DFT results

Mn6InGaC2 (Fm-3m) (+2% uniaxial strain along [001], other dimensions held) was studied in r²SCAN, where its magnetic moment per atom equals 2.0 μB per atom.
cubic Y3ScAl4 (Im-3m) was studied in PET-OMAD-S (machine-learned potential), where its cell volume per atom equals 22 Å^3/atom.
perovskite YTiO3 (Pnma) was studied in r2SCAN+U, where its magnetic moment per atom equals 0.2 μB per atom. As measured, it has a net moment of 0.168 μB/atom (in a field of 7 T along the easy axis, at 5 K, by SQUID magnetometry, on a single crystal).
Within r2SCAN+rVV10, 1T-VS2 (P-3m1) is found to have an enthalpy of formation of -1.0 eV/atom.
Within r²SCAN, triclinic Lu4Hf3O12 (P-1) is found to have a highest LO frequency of the IR-active modes of 716 cm⁻¹.
Within r²SCAN, Pb6S2TeSe3 (Amm2) is found to have an electron effective mass m* of 0.25 mₑ.
tetragonal Y2Cu3Sn6 (I4mm) was studied in r²SCAN, where its D(E_F) with spin-orbit interaction equals 0.29 per eV per atom.
Within r2SCAN+rVV10, RbK2Tl3Br6 (C2/m) is found to have a magnitude of the K quadrupole coupling constant of 0.307 MHz and a position of the highest-frequency peak in the potassium NQR spectrum of 0.157 MHz.
rhombohedral Y3Ag4ScS8 (R-3m) was studied in r2SCAN+rVV10, where its elastic shear modulus equals 18.5 GPa, its elastic modulus (E) equals 51.4 GPa, its Poisson ratio equals 0.39, its crystal density equals 5.03 g cm⁻³, its bulk modulus of elasticity equals 73.9 GPa and its universal elastic anisotropy (A_U) equals 4.6.
BaNi3V2O8(OH)2 (R-3m) was studied in r2SCAN+U (remark: Some of its fitted couplings may be false, so none of these values can be relied on), where its average spin moment m_s per Ni site including the moments it induces equals 2 Bohr magnetons.
Within r²SCAN, the (100) surface of RhSnS (P21/c) (ending in S over Rh) is found to have a workfunction of 5.3 eV.
Within r2SCAN+U shifted to the HSE06 gap, orthorhombic MnTiO3 (Cmcm) is found to have a real part of the refractive index for E ∥ a at 589 nm of 1.86, an index of refraction for b-polarized light (589 nm) of 2.03 and a n (E ∥ c, λ = 589 nm) of 1.88. In experiments on MnTiO3 (pyrophanite, R-3), the refractive index is 2.481 (single crystal, at 589 nm, in the basal plane, relative to air) and the refractive index is 2.21 (at 589 nm, along c).
monoclinic Pd5Te3 (C2) was studied in r2SCAN+rVV10, where its enthalpy of formation equals -0.3 eV/atom.
Within r2SCAN+rVV10, monoclinic Pb(XeF2)3(AsF6)2 (C2/m) is found to have an energy above the ground-state hull of 0.0 meV per atom, a cohesive energy (E_coh) of 2.84 eV/atom, a crystal density of 4.65 g cm⁻³ and an E_form (SOC) of -1.786 eV/atom.
NiAsTe (P21/c) was studied in r²SCAN, where its orbital-resolved DOS at E_F for Ni 3d (eV⁻¹ per Ni atom) equals 0.73, its orbital-resolved DOS at E_F for As 4s (eV⁻¹ per As atom) equals 0.087, its orbital-resolved DOS at E_F for As 4p (eV⁻¹ per As atom) equals 0.38, its orbital-resolved DOS at E_F for Te 5s (eV⁻¹ per Te atom) equals 0.051 and its orbital-resolved DOS at E_F for Te 5p (eV⁻¹ per Te atom) equals 0.41.
Within HSE06, monoclinic PbCo2(HPO4)(PO4)(OH)·H2O (P2_1/m) is found to have an optical permittivity ε_opt of 3.19, a refractive index (RI) of 1.78, a n_max − n_min of 0.043, an optical reflectivity at photon energies below E_g of 0.079 and an electronic polarisability of 19.3 Å³ per formula unit.
Within r2SCAN+rVV10, monoclinic Sc5Te4Se4 (C2/m) is found to have a cell volume per atom of 27 Å^3/atom.
monoclinic LaYC4 (C2/m) was studied in r²SCAN, where its stiffness matrix element C46 equals 24.4 GPa.
Within r2SCAN+U, trigonal Sr3CrV2O9 (P-3m1) is found to have a DOS at E_F of 0.19 per eV per atom.
Within r2SCAN+U, monoclinic Al2V2O7 (C2/c) is found to have an enthalpy of formation of -2.8 eV/atom.
Within r²SCAN, tetragonal Ti2Ga3 (P4/m) is found to have a vibrational Helmholtz free energy at 50 K of 35 meV per atom, a vibrational Helmholtz free energy at 100 K of 32 meV per atom, a vibrational Helmholtz free energy at 200 K of 17 meV per atom, a vibrational Helmholtz free energy at 298 K of -9 meV per atom, a vibrational Helmholtz free energy at 600 K of -132 meV per atom and a vibrational Helmholtz free energy at 1000 K of -353 meV per atom.
Within r2SCAN+rVV10, Na(110) (Im-3m) on top of Ti2Se(100) (Pnnm) is found to have a work of interfacial separation of 1.00 J/m², a shortest distance across the interface of 2.85 Å and a ΔΦ (Na relative to Ti2Se) of -0.929 eV.
NaMn2VF8 (Cmmm) was studied in HSE06, where its largest magnitude of the magnetisation integrated over one Mn-centred atomic sphere equals 4.24 Bohr magnetons and its largest magnitude of the magnetisation integrated over one V-centred atomic sphere equals 1.55 Bohr magnetons.
Ti4GeB4N (P63/mmc) was studied in r²SCAN, where its cell volume per atom equals 10 Å^3/atom.